First-principles data

According to hybrid DFT (HSE06), PrScTeO6 [P-31c] (remark: 4f levels left out) has a theoretical least direct gap of 5.33 eV, a theoretical band gap with spin-orbit coupling of 5.26 eV and a theoretical least direct gap with spin-orbit coupling of 5.33 eV.
According to hybrid DFT (HSE06), Rb3NpPu3S8 [R-3m] has a theoretical least direct gap of 2.03 eV.
According to hybrid DFT (HSE06), Ba2Ca2BiSbO [I4mm] has a theoretical least direct gap of 0.89 eV, a theoretical band gap with spin-orbit coupling of 0.39 eV and a theoretical least direct gap with spin-orbit coupling of 0.39 eV.
According to DFT (r2SCAN), Ca3MgPa2N6 [C2/m] has a theoretical least direct gap of 1.68 eV and a theoretical band gap with spin-orbit coupling of 1.44 eV.
According to hybrid DFT (HSE06), Ca2ZnOsO6 [P21/c] has a theoretical least direct gap of 1.07 eV.
Measurements on YPO4 (I41/amd) find a band gap of 8.1 eV and an optical gap of 8.55 eV (powder, 7 K, exciton peak in VUV luminescence excitation spectrum). At the hybrid DFT (HSE06) level, YPO4 [Cmcm] shows a theoretical least direct gap of 7.83 eV and a theoretical band gap with spin-orbit coupling of 7.70 eV.
At the GW (G0W0@r2SCAN) level, Ga2AlAsTe3 [Cm] shows a theoretical least direct gap of 1.14 eV, a quasiparticle weight at valence top of 0.76, a quasiparticle weight at conduction bottom of 0.78, a theoretical band gap with spin-orbit coupling of 1.07 eV and a theoretical least direct gap with spin-orbit coupling of 1.07 eV.
In the lab, LiAsSe2 (Cc) shows a band gap of 1.11 eV (powder). According to hybrid DFT (HSE06), LiAsSe2 [P1] has a theoretical least direct gap of 1.39 eV and a theoretical band gap with spin-orbit coupling of 1.29 eV.
At the hybrid DFT (HSE06) level, Ba2IrTaO6 [Fm-3m] shows a theoretical least direct gap of 3.30 eV and a density of 9.32 g/cm³.
At the DFT (r2SCAN) level, cubic TlMnCl3 shows a theoretical least direct gap of 3.66 eV.
In the lab, BiOBr (P4/nmm) shows a smallest direct gap of 3.0 eV (293 K, optical absorption). According to PBE0, tetragonal BiOBr [P4/nmm] (based on the r²SCAN-rVV10 crystal structure) has a theoretical least direct gap of 3.98 eV.
At the hybrid DFT (HSE06) level, ZnAlAsSe [R3m] shows a theoretical least direct gap of 2.42 eV, a theoretical band gap with spin-orbit coupling of 2.31 eV and a theoretical least direct gap with spin-orbit coupling of 2.31 eV.
At the hybrid DFT (HSE06) level, Rb5Tl3O [Cmcm] shows a theoretical least direct gap of 0.44 eV, a theoretical band gap with spin-orbit coupling of 0.39 eV and a theoretical least direct gap with spin-orbit coupling of 0.54 eV.
At the hybrid DFT (HSE06) level, TiGeO4 [I41/amd] shows a theoretical least direct gap of 4.45 eV.
According to hybrid DFT (HSE06), CsRbGeTeS2 [C2/m] has a theoretical least direct gap of 2.67 eV, a theoretical band gap with spin-orbit coupling of 2.49 eV and a theoretical least direct gap with spin-orbit coupling of 2.54 eV.
At the r2SCAN+U level, MgCoBO4 [Pnma] shows a theoretical least direct gap of 3.08 eV.
At the hybrid DFT (HSE06) level, CsKHfSe3 [C2/c] shows a theoretical least direct gap of 2.80 eV, a theoretical band gap with spin-orbit coupling of 2.60 eV and a theoretical least direct gap with spin-orbit coupling of 2.79 eV.
At the hybrid DFT (HSE06) level, RbCaYCl6 [P-31c] shows a theoretical least direct gap of 6.89 eV and a theoretical band gap with spin-orbit coupling of 6.85 eV.
In the lab, BN (F-43m) shows a band gap of 6.3 eV (zincblende, single crystal, indirect, band edge emission). In the lab, BN (hexagonal layered, P63/mmc) shows a smallest direct gap of 6.36 eV (film, 300 K, photocurrent excitation spectroscopy). At the hybrid DFT (HSE06) level, zinc blende BN shows a theoretical least direct gap of 10.59 eV and a theoretical band gap with spin-orbit coupling of 5.79 eV.
According to hybrid DFT (HSE06), NaAlPo2 [I4/mcm] has a theoretical least direct gap of 1.47 eV, a theoretical band gap with spin-orbit coupling of 0.86 eV and a theoretical least direct gap with spin-orbit coupling of 0.86 eV.
According to hybrid DFT (HSE06), Hg3VO2F6 [C2/m] has a theoretical least direct gap of 2.65 eV and a theoretical band gap with spin-orbit coupling of 2.53 eV.
Experiment gives La3Ge2S8I (C2/c) a band gap of 3.1 eV (monoclinic). According to r2SCAN+rVV10, La3Ge2S8I [C2/c] has a theoretical least direct gap of 2.44 eV and a theoretical band gap with spin-orbit coupling of 2.38 eV.
According to DFT (r2SCAN), Ca5Ge3O11 [P-1] has a theoretical least direct gap of 4.12 eV.
According to hybrid DFT (HSE06), EuSn(PO4)2 [C2/m] has a theoretical least direct gap of 2.02 eV.